DFT results

Calculations on B1 Ca1 Sn1 in P-6m2, hexagonal with r2SCAN yield a convex hull distance ΔE_hull of 533 meV/atom, a cohesive energy of the solid of 3.92 eV atom⁻¹, a N(EF) of 0.31 per eV per atom, a Sommerfeld parameter γ from the bare DOS at EF of 2.19 mJ/(mol K²), a crystallographic density Dx of 4.67 g/cc and an E_form (SOC) of -0.077 eV atom⁻¹.
Calculations on In2 Mg1 Zr1 in Cmmm, orthorhombic with r2SCAN yield a convex hull distance ΔE_hull of 71 meV/atom, a cohesive energy of the solid of 3.35 eV atom⁻¹, a N(EF) of 0.37 per eV per atom, a Sommerfeld parameter γ from the bare DOS at EF of 3.52 mJ/(mol K²) and a crystallographic density Dx of 6.52 g/cc.
With r2SCAN, we obtain for Au1 Cu2 Pt1 in Cmmm, orthorhombic a convex hull distance ΔE_hull of 0.0 meV/atom, a cohesive energy of the solid of 4.36 eV atom⁻¹, a N(EF) of 0.29 per eV per atom, a Sommerfeld parameter γ from the bare DOS at EF of 2.68 mJ/(mol K²), a crystallographic density Dx of 15.47 g/cc and an E_form (SOC) of -0.133 eV atom⁻¹.
Calculations on CaPtO3 in Cmcm with r2SCAN yield a minimum optical phonon frequency ω_min at the Γ point (imaginary modes negative) of 106.4 cm-1, an isotropically averaged linear thermal expansion coefficient (TEC) at 300 K of 7.046 10⁻⁶/K, a mode-averaged Grüneisen parameter at T = 300 K of 1.311, a molar heat capacity at constant pressure and 300 K of 95.00 J/(mol K) and an entropy at 298.15 K of 89.05 J/(mol K). Experiment gives it a Grüneisen parameter of 1.16 (291 K, expansion and compression by neutron powder diffraction).
With PBEsol, we obtain for ordered ScSe0.5S0.5 in R3m, rhombohedral an entropy at 298.15 K of 56.70 J/(mol K).
Calculations on Ca2FeAlAsO3 in P4/nmm with r2SCAN yield a convex hull distance ΔE_hull of 0.0 meV/atom, a cohesive energy of the solid of 5.44 eV atom⁻¹, a N(EF) of 0.09 per eV per atom, a Sommerfeld parameter γ from the bare DOS at EF of 1.76 mJ/(mol K²) and a crystallographic density Dx of 4.44 g/cc.
With PBEsol+DMFT, we obtain for Co1 Mn1 in P3m1, trigonal (-1.2% biaxial strain in the (10-10) plane) an electronic specific-heat coefficient γ of 13.046 mJ/(mol K²).
With r2SCAN, we obtain for DyMoB4 in Pbam a vibrational contribution to the entropy at 50 K of 3.6 J/(mol K), a vibrational contribution to the entropy at 100 K of 17.4 J/(mol K), a vibrational contribution to the entropy at 200 K of 51.0 J/(mol K), a vibrational contribution to the entropy at 298 K of 84.6 J/(mol K), a vibrational contribution to the entropy at 600 K of 166.2 J/(mol K) and a vibrational contribution to the entropy at 1000 K of 237.0 J/(mol K).